{"formula": "C20H13N3S", "sg": "P-1", "xc": "r²SCAN+rVV10", "volume [Å³/atom]": 10.2}
{"formula": "Sr3ScAs3", "sg": "Cmce", "xc": "r²SCAN+rVV10", "volume [Å³/atom]": 30.3}
{"formula": "KLi2F3", "sg": "Immm", "xc": "SevenNet-l3i5 (machine-learned potential)", "volume [Å³/atom]": 12.2}
{"formula": "TaNb5C3", "sg": "Cm", "xc": "mBEEF", "volume [Å³/atom]": 13.7}
{"formula": "Hf3NbC2N2", "sg": "R3m", "xc": "GGA-PBEsol", "volume [Å³/atom]": 11.6}
{"formula": "Al2HfS5", "sg": "C2/m", "xc": "r²SCAN+rVV10", "volume [Å³/atom]": 20.5}
{"formula": "Rb3Pu2HfS6", "sg": "C2/m", "xc": "r²SCAN+rVV10", "volume [Å³/atom]": 26.7}
{"formula": "Na2AgAs", "sg": "Cmcm", "expt.": "Na2AgAs (C2221): volume 22.60 Å³/atom (diffraction)", "xc": "r²SCAN", "volume [Å³/atom]": 22.7}